Computed values

* Cu3Fe2(SeO3)6 (P21/c): r2SCAN+U shifted to the HSE06 gap photon energy hν at the 1 per micron onset of direct absorption 3.42 eV, calculated excess of the optical onset over the energy gap 0.01 eV, photon energy hν at the 10 per micron onset of direct absorption 3.48 eV, direct optical absorption coefficient α at λ = 589 nm 0.00 per μm, η_max of an ideal 0.5 μm thick solar cell (direct transitions only) 1.5 %
* SnSb2F8 (C2/m): r2SCAN+rVV10 ΔE_f -2.38 eV/atom
* AlSiP3 (Pnma): r²SCAN frequency of the highest polar LO mode 508 1/cm
* CrB-type VB: r2SCAN+rVV10, for its lowest face E_surf 3.81 J m-2, work function Φ 4.73 eV
* Sr2InF7 (P21/c), n-type carriers: HSE06 + SOC max. power factor/τ (T = 300 K) 3.0 ×10¹⁰ W/(m K² s), max. power factor/τ (T = 600 K) 8.9 ×10¹⁰ W/(m K² s), max. power factor/τ (T = 900 K) 16 ×10¹⁰ W/(m K² s)
* C6H20N4Si (P-1): r2SCAN+rVV10 effective electron mass at 24° to the b* axis 0.63 m0, electron m* at 9° relative to [101] 0.84 m0, electron m* at 13° relative to [1−1−1] 1.0 m0
* ScRhPtIn (I-4m2), (100) surface, 6.4 Å film: r2SCAN+D3(BJ)-ATM work function 4.00 eV
* Ag2MoO4 (110)/SrTiO3 (110) interface: r2SCAN+rVV10 work of separation (WoS) 1.32 J m-2, minimum interfacial distance 2.08 Å, interface dipole potential step ΔV 0.0878 eV
* Ra2YUO6 (I4/m): r2SCAN+U shifted to the HSE06 gap ordinary-ray index of refraction at a wavelength of 589 nm 2.02, refractive index at 589 nm for light polarized along c 2.03
* Cs2I3O8(IO3) (P63): r²SCAN 5p orbital population per Cs atom (occupied states) 6.0, occupied Cs 5p band center relative to the valence band maximum -6.03 eV, 5p orbital population per I atom (occupied states) 2.2, occupied I 5p band center relative to the valence band maximum -5.07 eV, 2p orbital population per O atom (occupied states) 4.9, occupied O 2p band center relative to the valence band maximum -2.28 eV
* K2Pt(CO3)2 (C2/m): r²SCAN 3p orbital population per K atom (occupied states) 6.0, occupied K 3p band center relative to the valence band maximum -12.51 eV, 5d orbital population per Pt atom (occupied states) 8.4, occupied Pt 5d band center relative to the valence band maximum -1.80 eV, 2p orbital population per C atom (occupied states) 1.4, occupied C 2p band center relative to the valence band maximum -7.30 eV
* Ba2CuGa3 (Pmm2): r²SCAN nearest-neighbour Cu–Ga distance 2.51 Å, nearest-neighbour spacing d(Ga–Ga) 2.54 Å, nearest-neighbour Ba–Ga distance 3.54 Å
* beta-MoGe2 (I4/mmm), +1.6% [001] uniaxial strain: HSEsol volume 14.7 Å^3/atom; vs experimental value: unstrained MoGe2 (Pnma): volume = 15.65 Å³/atom (diffraction)
* Rb4CePa3S12 (Im-3m): r2SCAN+rVV10 volume 29.1 Å^3/atom
* Ca2CoPdO5 (Cmc21): r2SCAN+U electron density-of-states effective mass 3.1 m0, conduction-band effective DOS at 300 K 1.4e+20 cm^-3, energy offset of the next same-spin conduction band 0.43 eV, effective mass of a hole (m*_h) 6.8 m0, hole density-of-states effective mass 9.3 m0, 300 K effective density of valence-band states N_V 7.1e+20 cm^-3
* TiO2 (P42/mnm), Hf migration by the interstitial mechanism, rutile, charge +4: r²SCAN (remark: In r2SCAN a form with the displaced host atom further from the guest, or the host further rearranged, lies up to 0.6 eV below the lowest compact form) migration energy barrier along the [0 0 1] direction 1.37 eV, upper bound on the 3D migration barrier 1.41 eV
* K2NaAlF6 (Fm-3m): r²SCAN bulk modulus K 54 GPa
* orthorhombic LaTaO4, +1.5% shear, axes [001] and [100]: HSE06 calculated E_gap 4.96 eV
* TiMnCoGe (F-43m): r²SCAN magnetic moment per atom 0.00 μ_B/atom
* NbWIr6 (P-6m2): r²SCAN interband ε_2 at 3 eV 36, interband ε_2 at 5 eV 15
* NiSi2/Si (001) contact, with interfacial Ga: r²SCAN specific interfacial energy 0.48 J m-2
* LiSrScF6 (P-31c): HSE06 calculated smallest direct gap 9.81 eV, calculated fundamental gap including spin–orbit effects 9.77 eV
* Sr4Ag3Sn (Pmm2): r²SCAN C11 38.8 GPa, C12 24.5 GPa, C13 21.9 GPa, C22 57.2 GPa, C23 21.4 GPa, C33 47.8 GPa
* PdPtAl2 (P21): r²SCAN Pd 4d contribution to N(E_F) in states per eV per Pd atom 0.11, Pt 5d contribution to N(E_F) in states per eV per Pt atom 0.15, Al 3p contribution to N(E_F) in states per eV per Al atom 0.19
* GaAlP2 (R3m), interstitial P (P_{i}): r2SCAN with HSE06 band edges full width at half maximum of the emission band at 300 K for electron capture at charge 0 0.26 eV
* Hf3TiO8 (P-1), interstitial Ti (Ti_{i}): r2SCAN with HSE06 band edges (remark: further charges may be stable) ZPL energy for electron capture by the +4 charge state 2.56 eV, structural relaxation energy after a defect of charge +4 captures an electron 1.03 eV, mean energy of the phonons coupled to electron capture by a center of charge +4 66 meV, classical activation energy for non-radiative electron capture by a centre of charge +4 0.57 eV, peak emission energy E_em for electron capture at charge +4 (if radiative) 1.53 eV, full width at half maximum of the emission band at 300 K for electron capture at charge +4 0.66 eV
* MgHgTe2 (I-42d), Hg vacancy (V_{Hg}): r2SCAN+rVV10 with HSE06 band edges (remark: further charges may be stable) number of singly occupied orbitals in the +2 charge state 0.00, number of singly occupied orbitals in the 0 charge state 0.00, number of singly occupied orbitals in the -1 charge state 1, number of singly occupied orbitals in the -2 charge state 0.00
* YCuAg (Cmcm): HSE06 volume 20.1 Å^3/atom
* Sc6IrAu5 (Cmmm): r²SCAN mass density 10.6 g cm⁻³
* Ba2SmInTe5 (Cmc21): r2SCAN+rVV10 shifted to the HSE06 gap (remark: 4f levels left out) calculated excess of the optical onset over the energy gap 0.15 eV, photon energy hν at the 10 per micron onset of direct absorption 2.58 eV, direct optical absorption coefficient α at λ = 589 nm 4.5 per μm, η_max of an ideal 0.5 μm thick solar cell (direct transitions only) 27.9 %
* CaSn2S5 (P-1), (010) surface, 12.8 Å film: PBEsol specific surface energy 0.45 J m-2
* MgHf6B8C3 (P-3m1): r2SCAN+rVV10 mass density 10.46 g cm⁻³, energy above the convex hull of competing phases 141 meV per atom, E_coh per atom 7.26 eV/atom, density of states at the Fermi energy 0.08 per eV per atom